According to DFT (r2SCAN), CsTaF<sub>6</sub> (#148) (remark: without LO-TO splitting) has a highest Γ-point phonon frequency of 684 cm⁻¹.
At the PET-OMat-S+D3(BJ) (machine-learned potential) level, Al<sub>3</sub>PAs<sub>2</sub> (#156) (remark: without LO-TO splitting) shows a highest Γ-point phonon frequency of 435 cm⁻¹.
At the GFN1-xTB (tight binding) level, SnSi2Ge3 (I-4m2) (+1.5% biaxial strain in the (001) plane) (remark: without LO-TO splitting) shows a highest Γ-point phonon frequency of 331 cm⁻¹.
At the TPSS level, GaAlPSb (Pmm2) (remark: without LO-TO splitting) shows a highest Γ-point phonon frequency of 386 cm⁻¹.
At the DFT (PBEsol) level, In<sub>3</sub>NP<sub>2</sub> (#156) (remark: without LO-TO splitting) shows a highest Γ-point phonon frequency of 491 cm⁻¹.
According to DFT (PBEsol), hexagonal LaCl<sub>3</sub> (#176) (remark: without LO-TO splitting) has a highest Γ-point phonon frequency of 252 cm⁻¹. As measured, it has a highest zone-centre phonon of 217 cm⁻¹ (Raman scattering).
According to DFT (PBEsol), Zn<sub>3</sub>STe<sub>2</sub> (#119) (remark: without LO-TO splitting) has a highest Γ-point phonon frequency of 266 cm⁻¹.
According to PET-OMAD-S (machine-learned potential), D022 NbPd3 (I4/mmm) (remark: without LO-TO splitting) has a highest Γ-point phonon frequency of 202 cm⁻¹.
According to PET-OMAD-S (machine-learned potential), InBPSb (#156) (remark: without LO-TO splitting) has a highest Γ-point phonon frequency of 659 cm⁻¹.
According to DFT (r2SCAN), monoclinic Ga<sub>2</sub>S<sub>3</sub> (#9) (remark: without LO-TO splitting) has a highest Γ-point phonon frequency of 405 cm⁻¹. In the lab, it shows a highest zone-centre phonon of 411 cm⁻¹ (powder, infrared spectroscopy).
At the r2SCAN+D4 level, α-ZrNCl (#59) (remark: without LO-TO splitting) shows a highest Γ-point phonon frequency of 659 cm⁻¹. In the lab, ZrNCl (R-3m) shows a highest zone-centre phonon of 605 cm⁻¹ (Raman scattering).
At the PET-OMAD-S (machine-learned potential) level, CaCuO2 (P4/mmm) (at 10 GPa) (remark: without LO-TO splitting) shows a highest Γ-point phonon frequency of 650 cm⁻¹. Experiment gives CaCuO2 (infinite-layer, P4/mmm) a highest zone-centre phonon of 573 cm⁻¹ (film, 300 K, infrared reflectivity).
At the DFT (PBE) level, TaW<sub>2</sub> (#139) (at the lattice parameters of TaNi<sub>2</sub>) (remark: without LO-TO splitting) shows a highest Γ-point phonon frequency of 287 cm⁻¹.
At the DFT (PBEsol) level, Mo3Al (Pm-3m) (remark: without LO-TO splitting) shows a highest Γ-point phonon frequency of 340 cm⁻¹.
According to PET-OMAD-S (machine-learned potential), hexagonal Li<sub>3</sub>Sb (remark: without LO-TO splitting) has a highest Γ-point phonon frequency of 424 cm⁻¹.
At the DFT (r2SCAN) level, Na5Li3Nb8O24 (R3) (remark: without LO-TO splitting) shows a highest Γ-point phonon frequency of 908 cm⁻¹.
At the EAM (force field) level, AgCuTi (#156) (remark: without LO-TO splitting) shows a highest Γ-point phonon frequency of 241 cm⁻¹.
According to DFT (PBEsol), α-AlH<sub>3</sub> (remark: without LO-TO splitting) has a highest Γ-point phonon frequency of 1937 cm⁻¹.
According to PET-OMat-S+D3(BJ) (machine-learned potential), Ga<sub>2</sub>AlP<sub>2</sub>Sb (#8) (remark: without LO-TO splitting) has a highest Γ-point phonon frequency of 433 cm⁻¹.
At the SevenNet-0 (machine-learned potential) level, HfZrTiN<sub>3</sub> (#107) (remark: without LO-TO splitting) shows a highest Γ-point phonon frequency of 566 cm⁻¹.
At the SevenNet-l3i5 (machine-learned potential) level, ordered Sc<sub>0.5</sub>Al<sub>0.5</sub>N (#156) (under biaxial strain of +2.4% in the (0001) plane) (remark: without LO-TO splitting) shows a highest Γ-point phonon frequency of 668 cm⁻¹.
At the DFT (r2SCAN) level, AlB2-type YB<sub>2</sub> ([11-20] axis strained by +2%, remaining dimensions unchanged) (remark: without LO-TO splitting) shows a highest Γ-point phonon frequency of 637 cm⁻¹.
According to PET-OMAD-S (machine-learned potential), ordered InP<sub>0.5</sub>Sb<sub>0.5</sub> (#160) (remark: without LO-TO splitting) has a highest Γ-point phonon frequency of 292 cm⁻¹.
According to PET-OMAD-S (machine-learned potential), B2 CoAl (P = 6 GPa) (remark: without LO-TO splitting) has a highest Γ-point phonon frequency of 356 cm⁻¹.
According to DFT (r2SCAN), Na<sub>2</sub>CaZrF<sub>8</sub> (#82) (remark: without LO-TO splitting) has a highest Γ-point phonon frequency of 522 cm⁻¹.
According to DFT-LDA, Heusler LiRhGa<sub>2</sub> (remark: without LO-TO splitting) has a highest Γ-point phonon frequency of 400 cm⁻¹.
At the PET-OMat-S (machine-learned potential) level, MoFePtNi (P4mm) (remark: without LO-TO splitting) shows a highest Γ-point phonon frequency of 244 cm⁻¹.
According to DFT (r2SCAN), cubic CaZrF<sub>6</sub> (remark: without LO-TO splitting) has a highest Γ-point phonon frequency of 629 cm⁻¹. As measured, it has a highest zone-centre phonon of 637 cm⁻¹ (powder, 295 K, micro-Raman).
According to DFT (r2SCAN), Li<sub>4</sub>La<sub>7</sub>Sb<sub>5</sub>O<sub>24</sub> (#146) (remark: without LO-TO splitting) has a highest Γ-point phonon frequency of 702 cm⁻¹.
According to DFT (PBEsol), AlB2-type ZrB2 (P6/mmm) (at 5 GPa) (remark: without LO-TO splitting) has a highest Γ-point phonon frequency of 809 cm⁻¹.
At the DFT (PBEsol) level, AlB2-type MoB<sub>2</sub> (P = 16 GPa) (remark: without LO-TO splitting) shows a highest Γ-point phonon frequency of 916 cm⁻¹.
At the PET-OMat-S (machine-learned potential) level, K<sub>2</sub>HfMoO<sub>6</sub> (#123) (remark: without LO-TO splitting) shows a highest Γ-point phonon frequency of 729 cm⁻¹.